First-principles data

## cubic potassium fluoride (KF) (Fm-3m)
DFT (PBE) results
mean coefficient of linear thermal expansion at T = 300 K: 35.53 ppm/K
Grüneisen parameter at 300 K: 1.608
molar heat capacity at constant pressure and 300 K: 49.90 J/(mol K)
entropy at 298.15 K: 68.70 J/(mol K)
expt.: linear thermal expansion coefficient = 31.4 10⁻⁶/K (cubic), Grüneisen parameter = 1.45 (298.15 K, thermodynamic), heat capacity = 49 J/(mol K) (300 K), standard entropy = 66.57 J/(mol K) (298 K)

## cubic ordered NaI0.25Cl0.75 (Pm-3m)
DFT (PBEsol) results
mean coefficient of linear thermal expansion at T = 300 K: 50.49 ppm/K
Grüneisen parameter at 300 K: 2.103
molar heat capacity at constant pressure and 300 K: 53.02 J/(mol K)
entropy at 298.15 K: 84.94 J/(mol K)

## wurtzite AlN (P63mc)
DFT-LDA results
mean coefficient of linear thermal expansion at T = 300 K: 2.738 ppm/K
Grüneisen parameter at 300 K: 0.713
molar heat capacity at constant pressure and 300 K: 30.08 J/(mol K)
entropy at 298.15 K: 20.26 J/(mol K)
expt.: linear thermal expansion coefficient = 4 10⁻⁶/K (298 to 473 K), heat capacity = 30.2 J/(mol K) (300 K, tabulated as constant-volume specific heat), standard entropy = 20 J/(mol K) (hexagonal, 298.15 K)

## Sn3SiO8 (Immm)
PET-OMAD-S (machine-learned potential) results
mean coefficient of linear thermal expansion at T = 300 K: 4.897 ppm/K
Grüneisen parameter at 300 K: 1.054
molar heat capacity at constant pressure and 300 K: 217.1 J/(mol K)
entropy at 298.15 K: 196.9 J/(mol K)

## half-Heusler lithium zinc arsenide (LiZnAs)
PET-OMAD-S (machine-learned potential) results
mean coefficient of linear thermal expansion at T = 300 K: 17.27 ppm/K
Grüneisen parameter at 300 K: 1.358
molar heat capacity at constant pressure and 300 K: 69.45 J/(mol K)
entropy at 298.15 K: 90.18 J/(mol K)

## cubic rhodium (Rh) (Fm-3m), pressurized to 20 GPa
PET-OMAD-S (machine-learned potential) results
mean coefficient of linear thermal expansion at T = 300 K: 4.534 ppm/K
Grüneisen parameter at 300 K: 1.816
molar heat capacity at constant pressure and 300 K: 23.10 J/(mol K)
entropy at 298.15 K: 26.79 J/(mol K)
expt.: Rh (Fm-3m) at ambient pressure: linear thermal expansion coefficient = 8.2 10⁻⁶/K (298 K), Grüneisen parameter = 2.2 (from cV/beta extrapolated to 0 K), heat capacity = 25.4 J/(mol K) (283 to 373 K, mean over the range), standard entropy = 7.542 cal/(mol K) (298.15 K)

## B1 cesium bromide (CsBr)
DFT (PBEsol) results
mean coefficient of linear thermal expansion at T = 300 K: 37.73 ppm/K
Grüneisen parameter at 300 K: 1.616
molar heat capacity at constant pressure and 300 K: 52.24 J/(mol K)
entropy at 298.15 K: 116.90 J/(mol K)
expt.: CsBr (CsCl type, Pm-3m): Grüneisen parameter = 2.008 (single crystal, 286 K, ultrasonic pulse); CsBr (Pm-3m): heat capacity = 52.9 J/(mol K) (298 K), standard entropy = 113.1 J/(mol K) (298.15 K, evaluated compilation); CsBr (cubic, Pm-3m): linear thermal expansion coefficient = 47 10⁻⁶/K (273 K)

## hexagonal magnesium diboride (MgB2)
DFT (PBEsol) results
mean coefficient of linear thermal expansion at T = 300 K: 8.208 ppm/K
Grüneisen parameter at 300 K: 1.272
molar heat capacity at constant pressure and 300 K: 49.35 J/(mol K)
entropy at 298.15 K: 34.38 J/(mol K)
expt.: linear thermal expansion coefficient = 8.3 10⁻⁶/K (298 K, approximate value), heat capacity = 47.8 J/(mol K) (298 K), standard entropy = 8.6 cal/(mol K) (298 K)

## rock-salt cesium chloride (CsCl)
DFT (PBEsol) results
mean coefficient of linear thermal expansion at T = 300 K: 35.50 ppm/K
Grüneisen parameter at 300 K: 1.595
molar heat capacity at constant pressure and 300 K: 51.72 J/(mol K)
entropy at 298.15 K: 104.50 J/(mol K)
expt.: CsCl (Pm-3m): linear thermal expansion coefficient = 46 10⁻⁶/K, Grüneisen parameter = 1.97 (at normal volume (V/V0 = 1)), heat capacity = 52.44 J/(mol K) (298 K), standard entropy = 24 cal/(mol K) (298 K)

## Rb2BrCl (P4/mmm)
DFT (PBE) results
mean coefficient of linear thermal expansion at T = 300 K: 44.93 ppm/K
Grüneisen parameter at 300 K: 1.717
molar heat capacity at constant pressure and 300 K: 105.52 J/(mol K)
entropy at 298.15 K: 211.96 J/(mol K)

## tetragonal ordered Hf0.5Zr0.5C (P4/mmm)
PET-OMAD-S (machine-learned potential) results
mean coefficient of linear thermal expansion at T = 300 K: 5.205 ppm/K
Grüneisen parameter at 300 K: 1.380
molar heat capacity at constant pressure and 300 K: 38.46 J/(mol K)
entropy at 298.15 K: 38.08 J/(mol K)

## rhombohedral Ta2VB6 (R-3m)
DFT (PBEsol) results
mean coefficient of linear thermal expansion at T = 300 K: 6.074 ppm/K
Grüneisen parameter at 300 K: 1.800
molar heat capacity at constant pressure and 300 K: 147.69 J/(mol K)
entropy at 298.15 K: 128.88 J/(mol K)